Calculated properties

formula	symmetry	system	observed	theory	remark	result
spinel ZnCo2S4	-	+2.4% (110) biaxial strain, out-of-plane dimension fixed	-	DFT-PBEsol	doubtful	orientationally averaged effective hole mass (harmonic average) 1.873 m_0
rhombohedral BaTiO3	-	uniaxial strain ε = +1.5% along [0001]	-	DFT-PBE	doubtful	orientationally averaged effective hole mass (harmonic average) 1.237 m_0
LiNbO2	P6_3/mmc	at a pressure of 4.5 GPa	-	PBE+SOC	-	orientationally averaged effective hole mass (harmonic average) 0.663 m_0
ScAlN2	P3m1	-3% biaxial strain in the (0001) plane	-	LAK	-	orientationally averaged effective hole mass (harmonic average) 1.756 m_0; strain energy 23.07 meV atom⁻¹; average in-plane stress (tensile positive) -9.235 GPa
CdTe	-	+3.6% equibiaxial strain in (001)	unstrained CdTe (F-43m): hole mass 0.63 m_e	DFT-PBE	-	orientationally averaged effective hole mass (harmonic average) 0.101 m_0; strain energy 10.31 meV atom⁻¹; average in-plane stress (tensile positive) 1.232 GPa
c-BN	-	-3% equibiaxial strain in (110)	-	GLLB-SC	-	orientationally averaged effective hole mass (harmonic average) 0.592 m_0
ordered In0.5Al0.5N	Pmc2_1	at the lattice parameters of GaAlN2	-	DFT-PBE	-	orientationally averaged effective hole mass (harmonic average) 0.789 m_0
HfSiC2	P3m1	+1.6% (0001) biaxial strain, out-of-plane dimension fixed	-	DFT-PBEsol	doubtful	orientationally averaged effective hole mass (harmonic average) 1.898 m_0
AlBAs2	P-4m2	+2% biaxial strain in the (001) plane, other dimensions held	-	DFT (r2SCAN)	-	orientationally averaged effective hole mass (harmonic average) 0.223 m_0; strain energy 9.297 meV atom⁻¹; average in-plane stress (tensile positive) 4.048 GPa
ferroelectric orthorhombic HfO2	-	-	-	DFT-PBE	-	orientationally averaged effective hole mass (harmonic average) 1.943 m_0
CaF2	Fm-3m	-1% equibiaxial strain in (001)	-	DFT (LDA)	-	orientationally averaged effective hole mass (harmonic average) 1.845 m_0
YIn2AlO6	R3	uniaxial strain ε = +0.8% along [0001]	-	AM05	-	orientationally averaged effective hole mass (harmonic average) 2.271 m_0; strain energy 0.372 meV atom⁻¹; uniaxial normal stress (compression negative) 1.476 GPa
ordered Ba0.5Sr0.5H2	P4/mmm	-	-	DFT-PBEsol	-	orientationally averaged effective hole mass (harmonic average) 0.311 m_0; G_VRH 21.06 GPa; E_Hill 52.29 GPa; second-order elastic constant C11 60.95 GPa; second-order elastic constant C12 17.25 GPa
ScLuIn2O6	P-3m1	-	-	DFT-PBE	-	orientationally averaged effective hole mass (harmonic average) 1.619 m_0
cubic Rb2AgSbCl6	-	-2.4% equibiaxial strain in (111)	-	r²SCAN+D3(BJ)	-	orientationally averaged effective hole mass (harmonic average) 0.373 m_0
Bi2O2Se	I4/mmm	+2.25% biaxial strain in the (001) plane, other dimensions held	unstrained Bi2O2Se (I4/mmm): hole mass 0.3 m_e (single crystal, transverse, ARPES)	PBE+D4	doubtful: the gap is so narrow that the bands may be inverted	orientationally averaged effective hole mass (harmonic average) 0.475 m_0